DFT results

Formula & Space group & Case & experiment & Functional & Remark & Result \\
\hline
L12 Co$_{3}$Nb & - & - & - & DFT (r2SCAN) & - & volume-specific absorption cross-section σ$_{abs}$/V of a small sphere in H₂O (400–700 nm) 6.3 μm²/μm³; volume-specific absorption cross-section σ$_{abs}$/V of a small sphere in H₂O (700–1350 nm) 1.9 μm²/μm³ \\
rhombohedral CuAg$_{3}$S$_{2}$ & R$\bar{3}$m & - & - & DFT-PBEsol & - & elastic stiffness coefficient c$_{44}$ -1.99 GPa \\
Ni3P & Cmcm & - & - & DFT (r2SCAN) & - & reflectance at 450 nm 45 %; reflectance at 550 nm 51 %; reflectance at 633 nm 56 %; reflectance at 650 nm 57 % \\
tetragonal Al$_{5}$IrY & P4/mmm & - & - & DFT (r2SCAN) & - & elastic constant C$_{11}$ 228 GPa; elastic constant C$_{12}$ 36.5 GPa; elastic constant C$_{13}$ 54.9 GPa; elastic constant C$_{33}$ 213 GPa; elastic constant C$_{44}$ 77.6 GPa; elastic constant C$_{66}$ 55.8 GPa \\
tetragonal Nb$_{2}$YbRb$_{2}$O$_{7}$ & I4/mmm & - & - & DFT (r2SCAN) & - & number of electrons in occupied 4p states per Rb atom 5.9; band center ε_4p − E$_{F}$ of occupied Rb states -12.13 eV; number of electrons in occupied 5d states per Yb atom 0.8; band center ε_5d − E$_{F}$ of occupied Yb states -5.43 eV; band center ε_4f − E$_{F}$ of occupied Yb states -0.62 eV \\
LiNiUS3 & P21/m & - & - & DFT (r2SCAN) & - & ρ × λ (worst axis) 870 ×10⁻¹⁶ Ω m²; current spin polarisation P 89 % \\
orthorhombic AlCr$_{3}$ & Immm & - & - & DFT (r2SCAN) & - & net magnetization 0.00 μ_B/atom \\
Ag6SeSCl2 & P1 & - & - & DFT (r2SCAN) & - & V$_{zz}$ at the Se nucleus 10.3 ×10²¹ V/m²; asymmetry parameter η of the Se EFG tensor 0.63; V$_{zz}$ at the S nucleus 3.92 ×10²¹ V/m²; asymmetry parameter η of the S EFG tensor 0.24; magnitude of the S quadrupole coupling constant 6.58 MHz; frequency of the uppermost S NQR line 3.32 MHz \\
hexagonal CrTiSi & P$\bar{6}$2m & - & - & DFT (r2SCAN) & - & volumetric mass density 5.11 g cm⁻³ \\
CaIrAl4 & Pmma & - & - & DFT (r2SCAN) & - & average Bader charge of Ca 1.34 e; average Bader charge of Ir -5.26 e; average Bader charge of Al 0.98 e \\
rhombohedral GaInS$_{2}$ & R3m & - & - & r2SCAN+rVV10 & - & formation energy from the elements -0.70 eV atom⁻¹ \\
orthorhombic Al$_{2}$NP & Pmc2$_{1}$ & -2% biaxial strain parallel to (010) & - & DFT (r2SCAN) & - & calculated band gap 0.86 eV \\
NaLi2CrF6 & R-3 & - & - & DFT-PBEsol & - & largest on-site spin moment 2.798 Bohr magnetons \\
rhombohedral IrSrGe$_{2}$ & R$\bar{3}$m & +0.75% biaxial strain parallel to (0001) & - & HSE12s & - & volume per atom 21.3 Å³ per atom \\
orthorhombic ScCuSrS$_{3}$ & Cmcm & - & band gap = 2.24 eV (powder, diffuse reflectance) & hybrid DFT (HSE06) & - & calculated direct gap E$_{g}$^dir 2.16 eV; calculated SOC-corrected band gap 1.92 eV; volumetric mass density 4.03 g cm⁻³; energy above the convex hull of competing phases -38 meV per atom \\
β-tantalum oxide nitride & P2$_{1}$/c & electron carriers & - & HSE06 + spin-orbit coupling & - & Seebeck coefficient S at T = 900 K and doping concentration 1e+18 cm⁻³ -668 uV/K; Seebeck coefficient S at T = 900 K and doping concentration 1e+19 cm⁻³ -470 uV/K; Seebeck coefficient S at T = 900 K and doping concentration 1e+20 cm⁻³ -282 uV/K; Seebeck coefficient S at T = 900 K and doping concentration 1e+21 cm⁻³ -142 uV/K \\
tetragonal MgScSb & P4/nmm & - & - & DFT (r2SCAN) & - & slope of ln(magnetic moment) vs. ln(volume) -0.46; bulk modulus B 53.2 GPa \\
BaFeIrP2 & I-4m2 & - & - & DFT (r2SCAN) & - & average volume of barium atoms by Bader partitioning 25.7 Å^3; average volume of iron atoms by Bader partitioning 11.6 Å^3; average volume of iridium atoms by Bader partitioning 20.1 Å^3; average volume of phosphorus atoms by Bader partitioning 20.4 Å^3 \\
rhombohedral ZnPbIn$_{2}$Cl$_{6}$ & R$\bar{3}$ & - & - & DFT-PBEsol & - & formation energy from the elements -0.98 eV atom⁻¹ \\
monoclinic Mo$_{3}$ZrNa$_{2}$O$_{12}$ & C2/c & - & - & DFT (r2SCAN) & - & V$_{zz}$ at the Na nucleus 0.56 ×10²¹ V/m²; asymmetry parameter η of the Na EFG tensor 0.35; magnitude of the Na quadrupole coupling constant 1.41 MHz; frequency of the uppermost Na NQR line 0.719 MHz; V$_{zz}$ at the Zr nucleus 3.54 ×10²¹ V/m²; asymmetry parameter η of the Zr EFG tensor 0.17 \\
LiCl3 & P21/m & - & - & hybrid DFT (HSE06) & - & calculated direct gap E$_{g}$^dir 3.56 eV; calculated SOC-corrected band gap 3.53 eV \\
tetragonal Hg$_{4}$SSe$_{2}$Te & P4/mmm & - & - & DFT-PBEsol & - & elastic stiffness coefficient c$_{33}$ 106.8 GPa; elastic stiffness coefficient c$_{44}$ 16.51 GPa; Poisson's ratio (Hill) 0.358; speed of sound (longitudinal, polycrystalline) 3.058 km s⁻¹; shear sound speed (polycrystalline) 1.438 km s⁻¹; Debye temperature derived from elastic moduli 168.1 K \\
(111)-oriented cubic InTi$_{3}$ surface & Pm$\bar{3}$m & slab thickness = 11.9 Å & - & DFT-PBEsol & - & specific surface energy 1.86 J/m² \\
glassy Hf$_{0.59}$Zr$_{0.41}$O$_{1.29}$N$_{0.48}$ & - & - & - & r2SCAN+rVV10 & a learned potential made the glass & optical dielectric constant 5.47; relative permittivity ε$_{r}$ (static) 24.8 \\